Cd₂HgMgS₄ (I4̄2m), free carriers (electrons) by r2SCAN with spin–orbit coupling => Seebeck coefficient (1e+18 cm⁻³ doping, 900 K) -429 uV/K, Seebeck coefficient (1e+19 cm⁻³ doping, 900 K) -238 uV/K, Seebeck coefficient (1e+20 cm⁻³ doping, 900 K) -89 uV/K
MgWRh6 (P4/mmm) by r2SCAN => second-order elastic constant C11 434 GPa, second-order elastic constant C12 89.2 GPa, second-order elastic constant C13 187 GPa, second-order elastic constant C33 383 GPa, second-order elastic constant C44 185 GPa, second-order elastic constant C66 83.9 GPa
Hf₅Sn₄ (P6₃/mcm) by r2SCAN => formation enthalpy -0.44 eV atom⁻¹
GaH₂P₃O₁₀·2H₂O (P2/c) by r2SCAN+rVV10 => effective hole mass along a direction tilted 2° from the normal to the a–b plane 4.1 m0, hole effective mass along [010] 7.0 m0, m* of holes at 2° from the a-axis 11 m0
L12 In₃U by PBEsol => unit cell dimension a 4.558 Å, D_calc 10.22 g cm⁻³, mean nearest-neighbor separation 3.223 Å [measured: a = 4.601 Å (AuCu3-type cubic, quoted from earlier work)]
huntite-type yttrium gallium borate, (112̄3)-oriented surface, outermost layer O (out of BO), subsurface half a plane of B, Y, half a plane of O, O, O, half a plane of Ga, BO, 2 O, half a plane of O and Ga, from the bulk band edges by HSE06 => surface electron affinity χ 1.50 eV
CoO₆TiY₂ (P2₁/c), at 600 K by r2SCAN+U => upper cut-off frequency enclosing 50% of the integrated spectral thermal conductivity κ(ω) 63 1/cm, upper cut-off frequency enclosing 90% of the integrated spectral thermal conductivity κ(ω) 226 1/cm
Fe₄NiW (F4̄3m) by r2SCAN => second-order elastic constant C11 254 GPa, second-order elastic constant C12 104 GPa, second-order elastic constant C44 129 GPa